Computed values

Formula & Space group & Case & Functional & Remark & Result & lab value \\
\hline
FeCoB & P4/mbm & - & revTPSS & - & formation energy -0.3 eV per atom & - \\
Mn8WZr3 & P1, triclinic & - & DFT-r2SCAN & - & mean Bader charge on zirconium atoms 1.25 e; mean Bader charge on tungsten atoms -0.60 e; mean Bader charge on manganese atoms -0.40 e & - \\
PRh2SnSr & P4/nmm, tetragonal & - & DFT-r2SCAN & - & plasma frequency ω_p 3.66 eV; root mean square (RMS) electron velocity on the Fermi surface 3.94 ×10⁵ m/s; ρ_0λ product 15.5 ×10⁻¹⁶ Ω m²; lowest plasma frequency ω_p 2.96 eV; maximum plasma energy ħω_p 3.96 eV; resistivity × MFP along the best axis 12.7 ×10⁻¹⁶ Ω m² & - \\
Al2Ga5Sb7 & I-4m2, tetragonal & [001] axis strained uniaxially by +2.4% & DFT-PBEsol & - & ΔE vs. the undeformed cell 2.906 meV atom⁻¹; stress along the uniaxial loading direction (positive for tension) 1.412 GPa & - \\
AsBa2Ge3Pd4 & P-4m2, tetragonal & - & DFT-r2SCAN & - & Ba 5p orbital occupancy per atom 6.0; mean energy of the filled barium 5p states measured from the Fermi level -13.28 eV; Pd 4d orbital occupancy per atom 9.3; mean energy of the filled palladium 4d states measured from the Fermi level -3.32 eV; Ge 4s orbital occupancy per atom 1.6; mean energy of the filled germanium 4s states measured from the Fermi level -8.48 eV & - \\
ZnPtF6(01-12) with a Nb5Si3(101) overlayer & - & - & r2SCAN+rVV10 & this method failed a lab check: work of separation & work of separation 3.39 J m-2 & - \\
Fm-3m PbS(110) on P2/c InTaO4(110) & - & - & r2SCAN+rVV10 & - & work of separation 0.71 J m-2; minimum distance across the interface d_min 2.32 Å; interface dipole potential -0.36 eV & - \\
KO5S2Ti2Y2 & P4/mmm, tetragonal & - & DFT-r2SCAN & - & spectral reflectance R(λ) at 450 nm 14 %; spectral reflectance R(λ) at 550 nm 12 %; spectral reflectance R(λ) at 633 nm 9 %; spectral reflectance R(λ) at 650 nm 8 % & - \\
CaPdF4 & I-4m2 & - & DFT-r2SCAN & - & formation energy -2.7 eV per atom & - \\
SrZn2PbTeSe3 & Pm & - & evGW0@r2SCAN & - & computed band gap 2.3 eV & - \\
NbPd8Ti & P4/m, tetragonal & - & DFT-PBEsol & - & formation energy -0.4 eV per atom & - \\
defect chalcopyrite In2Te4Zn & - & - & r2SCAN+rVV10 & - & κ_ph,a (300 K, r2SCAN BTE) 3.60 W/m·K; lattice thermal conductivity along the b axis at 300 K (BTE, r2SCAN) 3.60 W/m·K; phonon thermal conductivity along the c axis at 300 K from r2SCAN Boltzmann transport calculations 3.38 W/m·K; thermal-conductivity-weighted median phonon mean free path at 300 K from r2SCAN BTE calculations 67.0 nm; mean κ_lat at 300 K with no phonon–isotope scattering (r2SCAN phonon BTE) 3.58 W/m·K; τ_4ph⁻¹/τ_tot⁻¹ for heat-carrying modes (r2SCAN-BTE, T = 300 K) 9.9 % & thermal conductivity = 2.1 W/(m K) (300 K) \\
GeLa4Te3 & Cmmm, orthorhombic & - & DFT-HSE06 & - & computed band gap 0.0 eV & - \\
Ga3RuZr2 & P63/mmc, hexagonal & - & DFT-r2SCAN & - & total magnetic moment per atom 0.1 Bohr magnetons per atom & - \\
AuRb3Sn4 & Pmmn, orthorhombic & (100) surface, 17.7 Å thick layer & DFT-PBEsol & - & surface electron affinity (EA) 2.9 eV & - \\
AgCsS3 & C2/c, monoclinic & (001) surface, 10.3 Å thick layer & DFT-r2SCAN & - & average nearest-neighbor distance ⟨d_NN⟩ 2.427 Å; z_max − z_min of the slab's atomic positions 9.574 Å; smallest interatomic separation 2.074 Å & - \\
Ni2Pt3Rh3 & Pmmm, orthorhombic & - & DFT-r2SCAN & - & total magnetic moment per atom 0.5 Bohr magnetons per atom & - \\
rock-salt InN & - & - & DFT-r2SCAN & - & 1D u_rms(In) at 0 K 0.032 Å; 1D u_rms(N) at 0 K 0.057 Å & - \\
LaCuOSe(101) with a Nd2O2Se(01-11) overlayer & - & - & r2SCAN+rVV10 & - & work of separation 0.57 J m-2; minimum distance across the interface d_min 2.41 Å; interface dipole potential -0.23 eV & - \\
I8Pb3Rb2 & C2/m, monoclinic & - & r2SCAN+rVV10 & - & EFG V_zz (Rb) -2.23 ×10²¹ V/m²; Rb-site field-gradient asymmetry parameter 0.03; magnitude of C_Q(Rb) 7.20 MHz; highest ν_NQR(Rb) 3.60 MHz & - \\
CGeMoZr & P-6m2, hexagonal & - & DFT-PBEsol & - & shear modulus 107 GPa; elastic modulus 271 GPa & - \\
ferroelectric orthorhombic HfO2(100) with a PdCu3(100) overlayer & - & - & r2SCAN+rVV10 & - & minimum distance across the interface d_min 1.94 Å; interface dipole potential 0.40 eV & - \\
AlCdCuS3 & Cm, monoclinic & - & AMSET without the carriers' screening of phonons (r2SCAN's bands fitted to HSE06's, with spin-orbit coupling) & - & μ_h (AMSET, 600 K) 9 cm²/(V s); peak thermoelectric power factor (PF) for holes calculated with AMSET at 600 K 8.0 μW/(cm K²); AMSET thermopower at 600 K for 10¹⁹ cm⁻³ hole doping 455 uV/K; p-type zT_max at 600 K for an assumed κ_lat 0.40; hole drift mobility along the second-best axis at T = 600 K from AMSET 4 cm²/(V s); 1/τ_POP (holes, pure crystal, 600 K) 192.4 per ps & - \\
C40 Si2Ta & - & (11-20) surface & DFT-r2SCAN & - & WF 4.3 eV & Si2Ta (P6222): work function = 4.71 eV (298 K) \\